Calculated properties

formula & symmetry & system & theory & remark & volume [Å³/atom] & experimental value \\
\hline
C11H18BNO5 & P21 & - & r²SCAN+rVV10 & - & 8 & - \\
Ag2 S3 Se1 Si1 Sr1 & P1 & - & r²SCAN+SOC & - & 23 & - \\
B2 O4 V1 & C2/c & - & r²SCAN+U & - & 8 & - \\
InMo3N5 & P-62m & - & r²SCAN & - & 12 & - \\
TiAg2Au & P4/nmm & - & r²SCAN & - & 17 & - \\
Ni5 O8 & C2/m & - & r²SCAN+U & - & 9 & - \\
Ni2 Pd1 Ta3 & P4/mmm & - & PBEsol & - & 14 & - \\
Ba1 O6 Pd1 Sc2 & Cmcm & - & r²SCAN+rVV10 & - & 14 & - \\
rhombohedral perovskite LaNiO3 & - & - & PBEsol & doubtful & 11 & volume 11.30 Å³/atom (diffraction) \\
Al2 Fe1 Mn4 O1 & P-3m1 & - & SevenNet-0 (machine-learned potential) & doubtful: it relaxed to a cell whose proportions differ from the given one's by over 8% & 13 & - \\
cubic ZrPt3 & - & ε_biax = -0.75% in the (001) plane & EAM (force field) & - & 17 & unstrained ZrPt3 (Pm-3m): volume 15.88 Å³/atom (diffraction) \\
Na3Ag3As2 & R-3m & +2.4% uniaxial strain along [1-100] & HSE06 & - & 24 & - \\
Br6 Mn2 Rb1 Tl1 & C2/c & - & r²SCAN+U+rVV10 & - & 34 & - \\
ordered Mg0.5Zn0.5Bi2Se4 & R3m & - & MACE-MPA-0 (machine-learned potential) & - & 30 & - \\
Br3 Cs2 I3 Mo1 & P-3m1 & ε_biax = +2% in the (0001) plane & r²SCAN & - & 41 & - \\
ordered Sr0.5Ca0.5P2 & C2 & at 1 GPa & PBEsol & - & 21 & - \\
SrCaO2 & R-3m & -2% biaxial strain in the (0001) plane & HSE06 & - & 15 & - \\
Ag1 Cl12 Pm7 & R-3 & - & r²SCAN+rVV10 & - & 28 & - \\
ordered In0.5Ga0.25Al0.25Sb & Pmm2 & - & PET-MAD-S 1.6 (machine-learned potential) & - & 32 & - \\
Al1 As2 B3 P2 & P3m1 & ε_biax = -2% in the (0001) plane & PBEsol & - & 14 & - \\
Cr1 O25 Si11 & P2 & - & r²SCAN & - & 15 & - \\
3R-ZrCl2 & R3m & - & RPBE & it relaxed far from the starting structure & 28 & volume 21.33 Å³/atom (diffraction) \\
Ba1 Sn2 Te4 & I422 & - & r²SCAN+rVV10 & - & 38 & - \\
Cu4 Pd1 Sb1 & F-43m & at 8 GPa & PBEsol & - & 13 & - \\